Simulation summary

| compound | symmetry | system | expt. | method | remark | result |
|---|---|---|---|---|---|---|
| fcc Cu(100)/orthorhombic Bi2TeO6(010) interface | - | - | - | r2SCAN+rVV10 | this method failed a lab check: work of separation | work of separation 1.45 J/m² |
| monoclinic Y2ScIn3Se6 | C2/m | - | - | r2SCAN+rVV10 | - | gap slope with pressure -132 meV/GPa; calculated gap slope with log volume 5.83 eV; calculated least direct gap slope with log volume 2.51 eV; hydrostatic bulk modulus 44.2 GPa |
| cubic Zn4B6O13 | I-43m | - | - | DFT (r2SCAN) | - | largest shear thickness coupling k2 0.4 %; largest clamped film e31f 0.17 C/m²; largest harvesting figure 0.5 GPa |
| orthorhombic RuSb | Pnma | - | - | DFT (r2SCAN) | - | shear modulus 60 GPa; Young's modulus 159 GPa |
| monoclinic La2AgP2O | C2/m | point defect Vac(La), Wyckoff position 4i (0.17, 0, 0.73), at the chemical potential limit that most favours the defect | - | r2SCAN with HSE06 band edges | further charges may be stable | formation energy with Fermi level in mid gap 2.45 eV |
| monoclinic Sr2Te3O8 | C2/c | holes in the valence band | - | r2SCAN + spin-orbit coupling | The holes are so heavy that they may hop rather than move in bands, which the calculation assumes | Seebeck coefficient at 600 K (doping 1e+18 per cm³) 784 μV/K; Seebeck coefficient at 600 K (doping 1e+19 per cm³) 586 μV/K; Seebeck coefficient at 600 K (doping 1e+20 per cm³) 387 μV/K; Seebeck coefficient at 600 K (doping 1e+21 per cm³) 181 μV/K |
| orthorhombic In2O3 | Cmc2_1 | +3% biaxial strain parallel to (001) | unstrained In2O3 (cubic bixbyite, Ia-3): band gap = 2.7 eV (single crystal, photoemission) | GW (G0W0 from HSE06) | - | calculated smallest direct gap 3.265 eV |
| I4/mmm MoSi2(001) on Pnma SrSnO3(001) | - | - | - | r2SCAN+rVV10 with HSE06 band edges | this method failed a lab check: a barrier's change between two metals on one substrate | electron barrier 0.121 eV; hole barrier 3.45 eV |